| Crystal | Symmetry | System | Method | Result | experiment |
|---|---|---|---|---|---|
| SrCaIn2Al2Te8 | P422, no. 89 | - | r2SCAN | elastic constant C13 12.79 GPa; elastic constant C33 67.63 GPa; elastic constant C44 13.75 GPa; Poisson's ratio (Hill average) 0.263; longitudinal speed of sound in a polycrystal 3.033 km/s; transverse speed of sound in a polycrystal 1.720 km/s | - |
| W$_2$Al | I4/mmm | - | PBEsol | elastic constant C13 161.2 GPa; elastic constant C33 330.6 GPa; elastic constant C44 100.8 GPa; Poisson's ratio (Hill average) 0.301; longitudinal speed of sound in a polycrystal 5.068 km/s; transverse speed of sound in a polycrystal 2.704 km/s | - |
| TiAgAl$_2$ | P4/mmm | - | PBEsol | elastic constant C13 104.6 GPa; elastic constant C33 136.7 GPa; elastic constant C44 78.85 GPa; Poisson's ratio (Hill average) 0.313; longitudinal speed of sound in a polycrystal 5.794 km/s; transverse speed of sound in a polycrystal 3.025 km/s | - |
| YZn$_2$Ge | P4/mmm | - | LDA | elastic constant C13 47.99 GPa; elastic constant C33 144.3 GPa; elastic constant C44 63.75 GPa; Poisson's ratio (Hill average) 0.224; longitudinal speed of sound in a polycrystal 5.016 km/s; transverse speed of sound in a polycrystal 2.991 km/s | - |
| LaPt | P63/mmc | - | WC | elastic constant C13 68.88 GPa; elastic constant C33 127.8 GPa; elastic constant C44 28.04 GPa; Poisson's ratio (Hill average) 0.378; longitudinal speed of sound in a polycrystal 3.404 km/s; transverse speed of sound in a polycrystal 1.510 km/s | - |
| SrCO3 | R3m | - | PBEsol | elastic constant C13 31.52 GPa; elastic constant C33 53.01 GPa; elastic constant C44 22.54 GPa; Poisson's ratio (Hill average) 0.262; longitudinal speed of sound in a polycrystal 5.033 km/s; transverse speed of sound in a polycrystal 2.860 km/s | SrCO3 (Pnma): longitudinal speed of sound = 5.3 km/s (isotropic average from Brillouin elastic constants), transverse speed of sound = 2.8 km/s (isotropic average from Brillouin elastic constants) |
| NaSr$_2$LiCl$_6$ | R3 | - | PBEsol | elastic constant C13 14.68 GPa; elastic constant C33 26.01 GPa; elastic constant C44 11.65 GPa; Poisson's ratio (Hill average) 0.308; longitudinal speed of sound in a polycrystal 3.576 km/s; transverse speed of sound in a polycrystal 1.884 km/s | - |
| LaY$_3$ | P-6m2 | - | HSE06 | elastic constant C13 17.57 GPa; elastic constant C33 70.55 GPa; elastic constant C44 22.37 GPa; Poisson's ratio (Hill average) 0.246; longitudinal speed of sound in a polycrystal 3.737 km/s; transverse speed of sound in a polycrystal 2.170 km/s | - |
| Fr$_2$NaH$_3$ | I4/mmm | - | PBEsol | elastic constant C13 3.73 GPa; elastic constant C33 26.71 GPa; elastic constant C44 8.45 GPa; Poisson's ratio (Hill average) 0.155; longitudinal speed of sound in a polycrystal 2.104 km/s; transverse speed of sound in a polycrystal 1.345 km/s | - |
| YZnSbS | R-3m | - | HSE06+D3(BJ) | elastic constant C13 42.51 GPa; elastic constant C33 118.2 GPa; elastic constant C44 19.57 GPa; Poisson's ratio (Hill average) 0.347 | - |
| RuFe3Ga4 | P4/mmm | - | PBEsol | elastic constant C13 168.6 GPa; elastic constant C33 284.4 GPa; elastic constant C44 128.2 GPa; largest spin moment on one atom 0.890 μB; Poisson's ratio (Hill average) 0.299; longitudinal speed of sound in a polycrystal 5.867 km/s | - |
| In$_3$Ga$_2$Al$_2$N$_7$ | I-4m2 | - | PBEsol | elastic constant C13 137.0 GPa; elastic constant C33 224.0 GPa; elastic constant C44 107.1 GPa; Poisson's ratio (Hill average) 0.297; Vickers hardness (empirical estimate) 11.83 GPa; longitudinal speed of sound in a polycrystal 6.758 km/s | - |
| BaVNiSb2 | I-4m2 | - | PBEsol | elastic constant C13 49.58 GPa; elastic constant C33 58.79 GPa; elastic constant C44 31.80 GPa; largest spin moment on one atom 1.352 μB; Poisson's ratio (Hill average) 0.315; longitudinal speed of sound in a polycrystal 3.631 km/s | - |
| LiBa$_2$AgP$_2$ | P-6m2 | - | r2SCAN | elastic constant C13 26.65 GPa; elastic constant C33 76.78 GPa; elastic constant C44 31.99 GPa; Poisson's ratio (Hill average) 0.219; longitudinal speed of sound in a polycrystal 4.416 km/s; transverse speed of sound in a polycrystal 2.648 km/s | - |
| LaCoAs | I41md | on the lattice of LaPtAs | r2SCAN | elastic constant C13 30.98 GPa; elastic constant C33 146.8 GPa; elastic constant C44 42.22 GPa; largest spin moment on one atom 1.577 μB; Poisson's ratio (Hill average) 0.213; longitudinal speed of sound in a polycrystal 4.377 km/s | - |
| MgPbSe2 | P-3m1 | - | optB88-vdW | elastic constant C13 31.46 GPa; elastic constant C33 108.3 GPa; elastic constant C44 31.37 GPa; Poisson's ratio (Hill average) 0.281; longitudinal speed of sound in a polycrystal 3.763 km/s; transverse speed of sound in a polycrystal 2.077 km/s | - |
| Sr$_4$SbBiO | I4mm | - | PBEsol | elastic constant C13 22.08 GPa; elastic constant C33 59.39 GPa; elastic constant C44 23.23 GPa; Poisson's ratio (Hill average) 0.228; longitudinal speed of sound in a polycrystal 3.724 km/s; transverse speed of sound in a polycrystal 2.212 km/s | - |
| BaB$_2$PbO$_6$ | R-3 | - | PBEsol | elastic constant C13 69.68 GPa; elastic constant C33 101.2 GPa; elastic constant C44 31.22 GPa; Poisson's ratio (Hill average) 0.340; longitudinal speed of sound in a polycrystal 4.948 km/s; transverse speed of sound in a polycrystal 2.436 km/s | - |
| VMn2 | I4/mmm | - | HSE06 | elastic constant C13 138.7 GPa; elastic constant C33 544.9 GPa; elastic constant C44 135.1 GPa; Poisson's ratio (Hill average) 0.252; longitudinal speed of sound in a polycrystal 7.701 km/s; transverse speed of sound in a polycrystal 4.436 km/s | - |
| CdIn4P4Se | R3m | - | PBEsol | elastic constant C13 38.09 GPa; elastic constant C33 116.3 GPa; elastic constant C44 23.87 GPa; Poisson's ratio (Hill average) 0.307; longitudinal speed of sound in a polycrystal 4.510 km/s; transverse speed of sound in a polycrystal 2.380 km/s | - |
| Cs$_2$SrH$_4$ | I4/mmm | - | PBEsol | elastic constant C13 6.50 GPa; elastic constant C33 31.23 GPa; elastic constant C44 7.46 GPa; Poisson's ratio (Hill average) 0.232; longitudinal speed of sound in a polycrystal 2.941 km/s; transverse speed of sound in a polycrystal 1.738 km/s | - |
| NaPt$_2$Se$_3$ | R-3m | - | PBEsol | elastic constant C13 20.49 GPa; elastic constant C33 34.27 GPa; elastic constant C44 6.16 GPa; Poisson's ratio (Hill average) 0.324; longitudinal speed of sound in a polycrystal 2.601 km/s; transverse speed of sound in a polycrystal 1.327 km/s | - |
| CuRh3 | I4/mmm | - | HISS | elastic constant C13 189.0 GPa; elastic constant C33 378.0 GPa; elastic constant C44 152.3 GPa; Poisson's ratio (Hill average) 0.298; longitudinal speed of sound in a polycrystal 5.896 km/s; transverse speed of sound in a polycrystal 3.163 km/s | - |
| MgCd$_3$Te$_3$Se | R3m | - | PBEsol | elastic constant C13 29.40 GPa; elastic constant C33 69.92 GPa; elastic constant C44 11.78 GPa; Poisson's ratio (Hill average) 0.352; longitudinal speed of sound in a polycrystal 3.371 km/s; transverse speed of sound in a polycrystal 1.610 km/s | - |